DFT results

At the r2SCAN level, MnPdAs6 in C2/m, #12 shows a resistivity times mean free path along worst axis of 27.7 ×10⁻¹⁶ Ω m².

According to CAM-B3LYP, B-Ta2O5 (+2.25% uniaxial strain along [100]) has a calculated smallest direct gap of 7.855 eV. In the lab, unstrained Ta2O5 (Amm2) shows a band gap of 4.0 eV (powder, diffuse reflectance).

According to DD-RSH-CAM, a La-for-Sr substitution (La(Sr)) in SrCuSbOSe2 in P2_1/m, #11 has a transition level above valence band (+1/-1) of 1.65 eV and a transition level below conduction band (+1/-1) of 0.46 eV.

At the r2SCAN level, Ca2In17 in R-3m, #166 shows an interband ε2 (3 eV) of 8.2 and an interband ε2 (5 eV) of 2.2.

According to r2SCAN, Sr2SiO4 in Fddd has a bulk modulus of 92 GPa.

According to r2SCAN+rVV10, Rb2ZnBr4 in P21/c has an elastic constant (C44) of 6.5 GPa, an elastic constant (C55) of 4.6 GPa, an elastic constant (C66) of 6.9 GPa, an elastic constant (C15) of 0.9 GPa, an elastic constant (C25) of -1.8 GPa and an elastic constant (C35) of 0.6 GPa.

At the r2SCAN level, SrGa4O7 in C2/c, #15 shows an electron effective mass of 0.38 electron masses.

According to r2SCAN+rVV10, C15H17N5S2 in P-1 has an electron effective mass of 10.00 electron masses.

At the r2SCAN+rVV10 level, C4H6AgF6N2Sb in P21/c shows a mean Bader charge (Ag) of 0.78 e, a mean Bader charge (Sb) of 3.39 e, a mean Bader charge (C) of 0.56 e, a mean Bader charge (N) of -1.37 e, a mean Bader charge (H) of 0.12 e and a mean Bader charge (F) of -0.73 e.

At the r2SCAN level, Ba10Bi7Sb3O30 in P-1, #2 shows a mean Bader charge (Ba) of 1.60 e, a mean Bader charge (Bi) of 2.15 e, a mean Bader charge (Sb) of 2.99 e and a mean Bader charge (O) of -1.33 e.

At the r2SCAN level, Mg7Ga2 in P-31m shows a states at the Fermi level of 0.32 per eV per atom.

According to r2SCAN+SOC, In2Sn3S7 in P2_1/m, #11 (remark: The undoped crystal's own electrons and holes change the coefficient by 10 μV/K or more up to 10¹⁸ per cm³ at 600 K and up to 10¹⁹ at 900 K, and the second set's often at heavier doping and lower temperature too. Those values hang on the gap, and on giving electrons and holes the same relaxation time. r2SCAN usually makes a gap too narrow. HSE06 gives these bands a gap of 1.02 eV) has a undoped conductivity over relaxation time (600 K) of 0.0094 ×10¹⁸ per Ω m s and a undoped conductivity over relaxation time (900 K) of 0.13 ×10¹⁸ per Ω m s.

At the MS2 level, Li2PbGeS3Se in Cm (remark: doubtful: it includes the strain energy of another functional's geometry) shows a formation energy of -0.87 eV per atom.

According to HSE06, In4NAs2Bi in P3m1, #156 has a volume of 27.0 Å³ per atom.

According to r2SCAN, Li3IO4 in Pmn2_1, #31 has a hole mass (along a) of 2.5 m_e, a hole mass (along b) of 7.7 m_e and a hole mass (along c) of 16 m_e.

According to r2SCAN, GaZr6N4 in Cmcm, #63 has a bulk modulus of 194 GPa.

At the PBEsol level, InCu4Sn in F-43m shows a formation energy of 0.00 eV per atom.

According to r2SCAN with HSE06 band edges, a missing Te atom (v(Te)) in Bi2TeO6 in P2_1/c, #14 has a transition level above valence band (+4/+3) of 0.01 eV, a transition level below conduction band (+4/+3) of 4.90 eV, a transition level above valence band (-2/-3) of 2.15 eV, a transition level below conduction band (-2/-3) of 2.77 eV, a transition level above valence band (-3/-6) of 2.77 eV and a transition level below conduction band (-3/-6) of 2.14 eV.

According to r2SCAN+rVV10 with HSE06 band edges, P63mc AlN(10-10) on P63/m Si3N4(11-20) has a valence offset (film less substrate) of 0.49 eV and a conduction offset (film less substrate) of 0.34 eV.

According to rVV10, spinel ZnMn2O4 (remark: in its own antiferromagnetic order) has a magnetic moment of 0.00 μB per atom.

According to LDA, GeP4S7 in P-3m1, #164 (remark: doubtful) has a hole mass (harmonic mean over directions) of 0.475 m_e.

According to r2SCAN, YPb3 in contact with GaN(10-10) has an interface energy of 0.32 J/m².

According to r2SCAN+SOC, Cs2K3NpO6 in C2/m, #12 has a valence spin splitting of 0.00 meV, a valence spin splitting coefficient α of 0.00 eV Å, a conduction spin splitting of 0.00 meV and a conduction spin splitting coefficient α of 0.00 eV Å.

At the r2SCAN+U level, Fe3OF5 in Pmn2_1, #31 shows an energy above hull of 23 meV/atom and a density of 4.36 g/cm³.